{"formula": "Nb3Pd", "sg": "Pm-3n", "xc": "PET-OMAD-S (machine-learned potential)", "average linear thermal expansion coefficient at room temperature [ppm/°C]": 7.842, "Grüneisen constant γ at room temperature": 1.764, "Cp at room temperature [J/(mol K)]": 97.32, "absolute entropy at 298.15 K [J/(mol K)]": 147.68}
{"formula": "Fe3Sn", "sg": "P63/mmc", "case": "cell parameters taken from Fe3Ga", "xc": "PBEsol+DMFT", "electronic specific heat coefficient [mJ/(mol K²)]": 90.88}
{"formula": "calcium metastannate (CaSnO3)", "sg": "R-3", "experiment": "volume 13.29 Å³/atom (diffraction); CaSnO3 (Pnma): bulk modulus 166 GPa (powder, ultrasonic interferometry); CaSnO3 (perovskite type, Pnma): density 5.572 g/cm³ (X-ray cell volume)", "xc": "r2SCAN meta-GGA", "average atomic volume at room temperature [Å^3/atom]": 13.51, "density at room temperature [g/cm3]": 5.08, "static bulk modulus [GPa]": 134, "bulk modulus at 0 K [GPa]": 131, "bulk modulus at room temperature [GPa]": 129, "isobaric heat capacity at room temperature [J/(mol K)]": 98.5}
{"formula": "La2TiIr4Ga3", "sg": "P-4m2", "xc": "r2SCAN meta-GGA", "energy above hull (E_hull) [meV/atom]": 21, "cohesive energy [eV per atom]": 5.80, "density of states at the Fermi level [per eV per atom]": 0.52, "Sommerfeld parameter γ from the bare DOS at EF [mJ/(mol K²)]": 12.3, "ρ [g/cm3]": 11.34, "ΔHf (incl. SOC) [eV per atom]": -0.830}
{"formula": "Ti5Si4", "sg": "P41212", "xc": "PBEsol+DMFT at 600 K with a fixed double counting", "DMFT magnetic-ion character of the band-edge states (lesser of the two edge values, 0 if there is no gap or a broad band defines it) [%]": 0.00, "electronic heat capacity coefficient by DMFT [mJ/(mol K²)]": 17.1}
{"formula": "Pd4Cu3Au2", "sg": "C2/m", "xc": "r2SCAN meta-GGA", "energy above hull (E_hull) [meV/atom]": 23, "cohesive energy [eV per atom]": 3.99, "density of states at the Fermi level [per eV per atom]": 0.48, "Sommerfeld parameter γ from the bare DOS at EF [mJ/(mol K²)]": 10.08, "ρ [g/cm3]": 12.91, "ΔHf (incl. SOC) [eV per atom]": -0.112}
{"formula": "Nb2VB2", "sg": "P4/mbm", "xc": "r2SCAN meta-GGA", "energy above hull (E_hull) [meV/atom]": 0.0, "cohesive energy [eV per atom]": 6.76, "density of states at the Fermi level [per eV per atom]": 0.32, "Sommerfeld parameter γ from the bare DOS at EF [mJ/(mol K²)]": 3.75, "ρ [g/cm3]": 7.30}
{"formula": "Mg2Co12B7", "sg": "Pm", "xc": "r2SCAN meta-GGA", "energy above hull (E_hull) [meV/atom]": 107, "cohesive energy [eV per atom]": 5.02, "density of states at the Fermi level [per eV per atom]": 0.57, "Sommerfeld parameter γ from the bare DOS at EF [mJ/(mol K²)]": 28.4, "ρ [g/cm3]": 7.02}
{"formula": "Ru2CoAl2", "sg": "I4/mmm", "case": "(001) slab, film thickness 14.0 Å", "xc": "PBEsol+DMFT", "electronic specific heat coefficient [mJ/(mol K²)]": 54.05}
{"formula": "CrNbSe4", "sg": "P-6m2", "xc": "r2SCAN+rVV10", "energy above hull (E_hull) [meV/atom]": 112, "cohesive energy [eV per atom]": 4.31, "density of states at the Fermi level [per eV per atom]": 0.29, "Sommerfeld parameter γ from the bare DOS at EF [mJ/(mol K²)]": 4.14, "ρ [g/cm3]": 5.91}
{"formula": "Zr3PdAl3Ge2", "sg": "P-62m", "xc": "r2SCAN meta-GGA", "energy above hull (E_hull) [meV/atom]": 70, "cohesive energy [eV per atom]": 5.14, "density of states at the Fermi level [per eV per atom]": 0.56, "Sommerfeld parameter γ from the bare DOS at EF [mJ/(mol K²)]": 11.88, "ρ [g/cm3]": 6.40}
{"formula": "MgGa", "sg": "Pmma", "xc": "r2SCAN meta-GGA", "energy above hull (E_hull) [meV/atom]": 58, "cohesive energy [eV per atom]": 2.39, "density of states at the Fermi level [per eV per atom]": 0.29, "Sommerfeld parameter γ from the bare DOS at EF [mJ/(mol K²)]": 1.38, "ρ [g/cm3]": 4.20}
{"formula": "Sr2InBi4", "sg": "P-4m2", "xc": "r2SCAN+rVV10", "energy above hull (E_hull) [meV/atom]": 67, "cohesive energy [eV per atom]": 2.96, "density of states at the Fermi level [per eV per atom]": 0.62, "Sommerfeld parameter γ from the bare DOS at EF [mJ/(mol K²)]": 10.22, "ρ [g/cm3]": 7.69, "ΔHf (incl. SOC) [eV per atom]": -0.601}
{"formula": "KZr2(PO4)3", "sg": "R-3c", "xc": "r2SCAN meta-GGA", "Cv (T = 50 K) [J/(mol K)]": 61, "Cv (T = 100 K) [J/(mol K)]": 139, "Cv (T = 200 K) [J/(mol K)]": 239, "Cv (T = 298 K) [J/(mol K)]": 301, "Cv (T = 600 K) [J/(mol K)]": 389, "Cv (T = 1000 K) [J/(mol K)]": 425}
{"formula": "FrTlPb", "sg": "Cm", "xc": "r2SCAN meta-GGA", "energy above hull (E_hull) [meV/atom]": 9, "density of states at the Fermi level [per eV per atom]": 0.40, "Sommerfeld parameter γ from the bare DOS at EF [mJ/(mol K²)]": 2.82, "ρ [g/cm3]": 7.58, "ΔHf (incl. SOC) [eV per atom]": -0.273}
{"formula": "Ag6MgF12", "sg": "R-3", "xc": "r2SCAN meta-GGA", "vibrational entropy S_vib at T = 50 K [J/(mol K)]": 76, "vibrational entropy S_vib at T = 100 K [J/(mol K)]": 213, "vibrational entropy S_vib at T = 200 K [J/(mol K)]": 445, "vibrational entropy S_vib at T = 298 K [J/(mol K)]": 610, "vibrational entropy S_vib at T = 600 K [J/(mol K)]": 925, "vibrational entropy S_vib at T = 1000 K [J/(mol K)]": 1163}
{"formula": "Ni2AsSe2", "sg": "P63/mmc", "xc": "PBEsol+DMFT", "electronic specific heat coefficient [mJ/(mol K²)]": 6.680}
{"formula": "monocalcium ferrite (CaFe2O4)", "sg": "Pnma", "experiment": "heat capacity 153.6 J/(mol K) (298 K)", "xc": "hybrid HSE06, quasi-harmonic to first order, at constant pressure, with the electrons' part, if any", "isobaric molar heat capacity at room temperature using the HSE06 hybrid functional [J/(mol K)]": 141.4}
{"formula": "Li4Ba2InSb3", "sg": "P-4m2", "xc": "r2SCAN+rVV10", "energy above hull (E_hull) [meV/atom]": 71, "cohesive energy [eV per atom]": 3.05, "density of states at the Fermi level [per eV per atom]": 0.32, "Sommerfeld parameter γ from the bare DOS at EF [mJ/(mol K²)]": 7.5, "ρ [g/cm3]": 4.92, "ΔHf (incl. SOC) [eV per atom]": -0.856}
{"formula": "RhPdGe2", "sg": "P21/m", "xc": "r2SCAN meta-GGA", "energy above hull (E_hull) [meV/atom]": 0.0, "cohesive energy [eV per atom]": 4.84, "density of states at the Fermi level [per eV per atom]": 0.33, "Sommerfeld parameter γ from the bare DOS at EF [mJ/(mol K²)]": 3.12, "ρ [g/cm3]": 9.43}
{"formula": "BaZr5N7", "sg": "Cmcm", "xc": "r2SCAN meta-GGA", "energy above hull (E_hull) [meV/atom]": 6, "cohesive energy [eV per atom]": 6.67, "density of states at the Fermi level [per eV per atom]": 0.15, "Sommerfeld parameter γ from the bare DOS at EF [mJ/(mol K²)]": 4.5, "ρ [g/cm3]": 6.47}
{"formula": "Pd8SbSe2", "sg": "C2/m", "xc": "r2SCAN meta-GGA", "energy above hull (E_hull) [meV/atom]": 59, "cohesive energy [eV per atom]": 3.93, "density of states at the Fermi level [per eV per atom]": 0.44, "Sommerfeld parameter γ from the bare DOS at EF [mJ/(mol K²)]": 11.4, "ρ [g/cm3]": 10.45, "ΔHf (incl. SOC) [eV per atom]": -0.255}
{"formula": "chalcopyrite CdGeP2", "sg": "I-42d", "experiment": "linear thermal expansion coefficient 3.2 10⁻⁶/K (300 K), standard entropy 135.6 J/(mol K)", "xc": "r2SCAN meta-GGA", "average linear thermal expansion coefficient at room temperature [ppm/°C]": 5.443, "Grüneisen constant γ at room temperature": 0.739, "Cp at room temperature [J/(mol K)]": 89.24, "absolute entropy at 298.15 K [J/(mol K)]": 119.56}
{"formula": "Ba2HfNbTe6", "sg": "P3", "xc": "PET-MAD, harmonic, at constant volume, on a structure that the potential relaxed and DFT didn't", "harmonic phonon heat capacity at 298 K calculated with a machine-learned potential [J/(mol K)]": 245}